According to lab measurements, C10H24BrN2NaO5 (C2, Z = 2, 293 K, diffraction) has a unit cell volume of 764.2 Å³.

According to lab measurements, CoTe (NiAs type, P63/mmc, Z = 2, composition may deviate from nominal) has a unit cell volume of 70.24 Å³.

According to lab measurements, S (P2/c, 32 atoms per cell, 120 K, diffraction) has a unit cell volume of 815.2 Å³.

In the laboratory, CuGaS2 (chalcopyrite, I-42d, Z = 4) shows a unit cell volume of 299.2 Å³.

According to lab measurements, NiH16C6S2N6 (P-1, Z = 1, 180 K, diffraction) has a unit cell volume of 298.3 Å³.

According to lab measurements, HoP (Fm-3m, 8 atoms per cell, powder) has a unit cell volume of 177.5 Å³.

In the laboratory, Cs3Ta5O14 (Pbam, 88 atoms per cell, 295 K, diffraction) shows a unit cell volume of 1440 Å³.

In the laboratory, PuAl3 (Cu3Au type, Pm-3m, 4 atoms per cell) shows a unit cell volume of 77.42 Å³.

In the laboratory, TiMnSn4 (P6222, Z = 3) shows a unit cell volume of 374.8 Å³.

In the laboratory, WSe2 (P63/mmc, Z = 2, diffraction) shows a unit cell volume of 121.6 Å³.

According to lab measurements, KMnH4Cl3O2 (P-1, 22 atoms per cell, diffraction) has a unit cell volume of 354 Å³.

According to lab measurements, Li2V18O39 (C2/m, 118 atoms per cell, 293 K, diffraction) has a unit cell volume of 1343 Å³.

In the laboratory, K9U6BiO24 (Pm-3m, 40 atoms per cell, diffraction) shows a unit cell volume of 643 Å³.

In the laboratory, ScRu6P4 (P-6m2, 11 atoms per cell, single crystal, single-crystal X-ray diffraction) shows a unit cell volume of 149.5 Å³.

In the laboratory, ZnH2Se2O8 (P21/c, 26 atoms per cell, diffraction) shows a unit cell volume of 317.3 Å³.

In the laboratory, Ge4Sb2Te7 (trigonal, R-3m, hexagonal axes, Z = 3) shows a unit cell volume of 1116 Å³.

According to lab measurements, DyMnO3 (P63cm, Z = 6, diffraction) has a unit cell volume of 379.1 Å³.

In the laboratory, FeAs (Pnma, Z = 4, diffraction) shows a unit cell volume of 110.6 Å³.

According to lab measurements, Ni2SiO4 (spinel, Fd-3m, Z = 8, high-pressure form) has a unit cell volume of 515.8 Å³.

In the laboratory, YbPtBi (half-Heusler, F-43m, 12 atoms per cell, single crystal) shows a unit cell volume of 286.3 Å³.

In the laboratory, Mn3Ga (tetragonal, I4/mmm, 8 atoms per cell) shows a unit cell volume of 108.5 Å³.

According to lab measurements, Cs2MnF5 (P4/mmm, Z = 1, 298 K, X-ray diffraction) has a unit cell volume of 174.3 Å³.

According to lab measurements, SrPd3O4 (NaPt3O4 type, Pm-3n, Z = 2) has a unit cell volume of 197.6 Å³.

According to lab measurements, NaMgF3 (Pnma, Z = 4, 250 K, diffraction) has a unit cell volume of 224.9 Å³.

In the laboratory, KSi (P-43n, Z = 32, 293 K, diffraction) shows a unit cell volume of 2010 Å³.

According to lab measurements, CsCu5S3 (P-421c, Z = 8, diffraction) has a unit cell volume of 1346 Å³.

In the laboratory, LaMg2 (Fd-3m, 24 atoms per cell, 295 K, diffraction) shows a unit cell volume of 683.8 Å³.

According to lab measurements, BaHo2ZnO5 (Pnma, 36 atoms per cell, diffraction) has a unit cell volume of 499.2 Å³.

According to lab measurements, KSmS2 (R-3m, hexagonal axes, Z = 3, 293 K, diffraction) has a unit cell volume of 321.4 Å³.

In the laboratory, RbErO2 (R-3m, hexagonal axes, Z = 3, diffraction) shows a unit cell volume of 200 Å³.

In the laboratory, HgTi3N (cubic antiperovskite, Pm-3m, 5 atoms per cell) shows a unit cell volume of 72.1 Å³.

In the laboratory, PrGa2 (P6/mmm, 3 atoms per cell, diffraction) shows a unit cell volume of 67.99 Å³.